GaO0.91N0.39/4H-SiC by r²SCAN with hybrid band edges (remark: a learned potential made the glass; this method failed a lab check: barrier for electrons) → conduction band discontinuity (GaO0.91N0.39 minus 4H-SiC) -1.221 eV
La3CoInS7 in P63, absolute temperature 300 K by DFT-r2SCAN → phonon thermal conductivity in the a direction inside one 100 nm grain 0.71 W m-1 K-1, b-axis lattice thermal conductivity of a single 100 nm grain 0.71 W m-1 K-1, c-axis lattice thermal conductivity of a single 100 nm grain 1.1 W m-1 K-1
Fe8Al2Si(112) surface in C2/m, terminated by Fe8Al2Si over Fe8Al2Si by DFT-r2SCAN → surface energy per unit area 2.13 J m⁻²
BaAg(SeO3)2 in C2/c by r²SCAN shifted to the HSE06 gap → calculated absorption threshold measured from the band-gap energy 0.06 eV, direct-transition absorption onset at α = 10 × 10⁴ cm⁻¹ 1.61 eV, absorption coefficient at 589 nm from direct transitions 6.5 per μm, ideal solar cell efficiency for a 0.5 μm thick absorber with direct absorption only 30.4 %
1T''-NbTe2 by DFT-PBEsol → atomic volume 25.3 Å³/atom; vs observed: volume 26.20 Å³/atom (diffraction)
RbLiPdF6 in P312 by DFT-r2SCAN → atomic volume 16.2 Å³/atom
Si2Te3(001) surface in C2/m by DFT-r2SCAN → surface energy per unit area 0.03 J m⁻²
Ta4Nb3(0001) surface in R-3m by DFT-r2SCAN → surface energy per unit area 2.75 J m⁻²
ordered Mg0.5Zn0.5GeO3 in C2/c, absolute temperature 600 K by DFT-r2SCAN → cubic anharmonicity of the forces at classical thermal amplitudes as a percentage of the harmonic term 21, four-phonon scattering as a percentage of all scattering of heat-carrying phonons 16, percentage contribution of tunneling to thermal conductivity 22
BaSb2Se4 in Cc by r²SCAN+rVV10 → E_hull 80 meV/atom, crystal binding energy relative to isolated atoms 3.52 eV atom⁻¹, crystal density 5.53 g/cm3, E_form (SOC) -0.858 eV atom⁻¹
Cs2SrCdCl6 in Fm-3m, +1.6% biaxial strain in the (110) plane by r²SCAN+D4 (remark: without LO-TO splitting) → ω_max(Γ) 281 1/cm
AlGeTe3 in Cmc21 by r²SCAN+rVV10 → energy per unit area required to peel a layer from the bulk 17.4 meV/Å², E_exf per atom 49 meV/atom, N(E_F) of the monolayer 0.49 per eV per atom, single-layer work function Φ 5.26 eV, monolayer thickness t (top to bottom atomic plane) 8.03 Å
BaEu2Ti2O7 in I4/mmm by r²SCAN shifted to the HSE06 gap → n_o(589 nm) 1.26, n (E ∥ c, λ = 589 nm) 1.81
α-BaZn2As2 in Pnma by DFT-r2SCAN → explicit (electron-phonon) part of the temperature derivative of the energy gap at 300 K -0.10 meV/K, explicit (electron-phonon) part of the zero-point shift of E_g -31 meV, phonon-induced band gap shift at 300 K (fixed lattice, including zero-point motion) -50 meV
ordered Cs0.5Rb0.5CdSb in P4mm by optB88-vdW → calculated bandgap 0.00 eV
V2Fe3Co4Pd9 in P4/mmm by DFT-r2SCAN (remark: the magnetic order is undecided) → net magnetic moment μ 0.82 μB/atom
Li4ZrF8 in Pnma by DFT-r2SCAN → Zr 4d orbital occupancy per atom 1.5, normalized first moment of the occupied Zr 4d projected density of states about the VBM -2.83 eV, F 2p orbital occupancy per atom 5.7, normalized first moment of the occupied F 2p projected density of states about the VBM -1.54 eV
C-type Sc2O3 by DFT-r2SCAN → crystal density 3.85 g/cm3, decomposition energy (negative if stable) -898 meV/atom, crystal binding energy relative to isolated atoms 7.17 eV atom⁻¹; vs observed: density 3.88 g/cm³, cohesive energy 7.07 eV per atom (heats of formation)
ordered Ba0.75Ca0.25Pd2 in R3m by DFT-r2SCAN → unscreened Drude plasma energy 2.25 eV, smallest principal Drude plasma energy ħω_p 2.17 eV, lowest plasmon energy 8.14 eV, fraction of incident sunlight absorbed by an opaque specimen 50 %, visible light transmission (VLT) through a 10 nm film 23 %, spectral width of the indefinite-permittivity range 0.00 eV
InCmCl6 in C2 by r²SCAN+rVV10 → opposite-spin valence band edge below the VBM 0.52 eV, fully spin-polarised energy range at the bottom of the conduction band 0.01 eV
Y3Mg3Pt2Ag in P-62m by DFT-r2SCAN → D(E_F) with spin-orbit interaction 0.74 per eV per atom
ordered Cs0.5Rb0.5ScO2(001) surface in P4mm by r²SCAN+rVV10 → surface energy per unit area 0.25 J m⁻²
ordered Sc0.2Al0.8N in R3m by DFT-HSE06 → net magnetic moment μ 0.00 μB/atom
C15H12BrNO2S in P-1 by r²SCAN+rVV10 → electron effective mass m* 7.60 m0